Simulation summary

Formula	Space group	System	Theory	Remark	Result	experiment
hexagonal Ga2S3	P61	Ni on Ga's site, site 6a at 0.02 0.36 0.66	DFT-HSE06	further charges may be stable	transition level ε(1-/1+) measured from the VBM 0.56 eV; transition level ε(1-/1+) measured down from the CBM 2.37 eV; transition level ε(2-/1-) measured from the VBM 2.43 eV; transition level ε(2-/1-) measured down from the CBM 0.50 eV	-
Sc5Ga3N8	No. 166	-	DFT-PBEsol	-	formation energy per atom -1.3 eV per atom	-
HfCoCuIn	No. 216	-	DFT-r2SCAN	-	unsigned on-site spin magnetic moment (Co, w/ SOC) 1.52 Bohr magnetons	-
Rb2LiAsO4	No. 36	-	DFT-r2SCAN	-	frequency of the strongest IR mode 819 cm-1; IR intensity of the most intense mode 578 km/mol; total integrated IR intensity 2911 km/mol; highest polar LO phonon frequency 875 cm-1	-
Ca3Mn2N4	C2/m	-	DFT-r2SCAN	-	magnetization M 0.0 μB per atom	-
Ruddlesden–Popper NaSmTiO4	No. 129	-	DFT-r2SCAN	-	mean Bader effective charge QB of Na 0.89 e; mean Bader effective charge QB of Sm 2.18 e; mean Bader effective charge QB of Ti 2.28 e; mean Bader effective charge QB of O -1.34 e	-
C15H8N2OS	No. 4	-	r2SCAN+rVV10 shifted to the HSE06 gap	-	refractive index n (λ → ∞) 1.96; electronic part of the relative permittivity (εel) 3.83; refractive index at 589 nm 2.09; birefringence Δn at long wavelengths 0.532; refractive-index anisotropy at 589 nm 0.657; νd 6.8	-
LaGa2	P6/mmm	-	DFT-r2SCAN	-	unscreened free-carrier plasma energy ħω_p 3.83 eV; lowest bare plasma energy over all polarisations 3.31 eV; lowest plasmon excitation energy 12.99 eV; percentage of solar radiation absorbed by an opaque slab 51 %; daylight transmittance of a 10 nm film 31 %; width of the photon-energy range with hyperbolic dispersion 0.00 eV	-
KLuTe2	No. 166	-	DFT-PBEsol	without LO-TO splitting	ω_max(Γ) 147 cm-1	-
CaVF5	C2/c	-	r2SCAN+U	-	mean atomic volume 15 Å³ per atom	-
SnTe	No. 62	-	LAK	-	calculated minimum vertical band gap 0.873 eV	SnTe (rock-salt, Fm-3m): band gap = 0.3 eV (0 K, direct)
C11H15CuCl2N2O2	No. 1	at 1 GPa	r2SCAN+D3(BJ)	-	lowest ω_opt(Γ) (< 0 if imaginary) 41.54 cm-1	-
Si2(CN2)N2	No. 41	Si 2p XPS peak, reference: silicon, in space group 227	DFT-r2SCAN	-	binding energy EB (E_VBM = 0) 100.32 eV; binding energy shift ΔEB 1.53 eV; initial-state core-level shift -0.27 eV; final-state part of the XPS binding energy shift 1.80 eV	-
cubic CaF2	-	-	vdW-DF-cx	-	calculated bandgap energy 7.4 eV	band gap = 11.8 eV
(100)-oriented Nb3Si2 surface	No. 127	16.8 Å film	DFT (LDA)	doubtful: it includes the strain energy of another functional's geometry	surface energy γ 2.8 J/m2	-
La6FeNi2	No. 14	-	DFT-r2SCAN	-	DOS(EF) 1.02 per eV per atom	-
MgTi3N	No. 221	-	DFT-r2SCAN	-	lattice vibrational free energy at 50 K 54 meV/atom; lattice vibrational free energy at 100 K 53 meV/atom; lattice vibrational free energy at 200 K 43 meV/atom; lattice vibrational free energy at 298 K 25 meV/atom; lattice vibrational free energy at 600 K -70 meV/atom; lattice vibrational free energy at 1000 K -254 meV/atom	-
HgCd2S3	No. 36	n-type conduction	r2SCAN + SOC	-	maximum power factor per unit relaxation time (PF/τ) at 300 K 1.4 ×10¹⁰ W/(m K² s); maximum power factor per unit relaxation time (PF/τ) at 600 K 3.7 ×10¹⁰ W/(m K² s); maximum power factor per unit relaxation time (PF/τ) at 900 K 6.7 ×10¹⁰ W/(m K² s)	-
Ba2TeSe3	No. 71	-	r2SCAN + SOC	The undoped crystal's own electrons and holes change the coefficient by 10 μV/K or more up to 10²¹ per cm³ at 300 K, up to 10²¹ at 600 K and up to 10²¹ at 900 K, and the second set's often at heavier doping and lower temperature too. Those values, of which some even have their sign reversed, hang on the overlap, and on giving electrons and holes the same relaxation time. r2SCAN can close a real gap. HSE06 gives these bands no gap	intrinsic thermopower at 300 K with a scattering rate proportional to the density of states -5 μV K⁻¹; intrinsic thermopower at 600 K with a scattering rate proportional to the density of states -11 μV K⁻¹; intrinsic thermopower at 900 K with a scattering rate proportional to the density of states -22 μV K⁻¹	-
Si6H12N3OP	No. 160	-	MACE-MPA-0+D3(BJ) (machine-learned potential)	doubtful: it relaxed to a cell whose proportions differ from the given one's by over 8%	elastic modulus C11 29.65 GPa; elastic modulus C12 27.19 GPa; elastic modulus C13 13.73 GPa; elastic modulus C33 43.92 GPa; elastic modulus C44 9.93 GPa	-
Pm-3m AuZn(110) on I-42d AgGaTe2(110)	-	-	r2SCAN+rVV10 with HSE06 band edges	this method failed a lab check: a barrier's change between two metals on one substrate	electron barrier height 0.46 eV; hole barrier height 0.59 eV	-
BaCuAuSn2	I-4m2	-	DFT-r2SCAN	-	formation energy per atom -0.5 eV per atom	-
SrPd2In	No. 51	-1% biaxial strain in the (001) plane	vdW-DF-cx	-	mean density of states in a window of roughly ±0.2 eV centred on EF 0.400 states/eV per atom	-
rutile SnO2	No. 136	defect pair of Zn on the Sn site and Ga on the Sn site (ZnSn–GaSn)	DFT-r2SCAN	the host may rearrange around Ga_Sn–Zn_Sn(0)	E_bind (> 0 is attractive) for (Ga_Sn–Zn_Sn)[0] from Ga_Sn[0] + Zn_Sn[0] 0.50 eV	-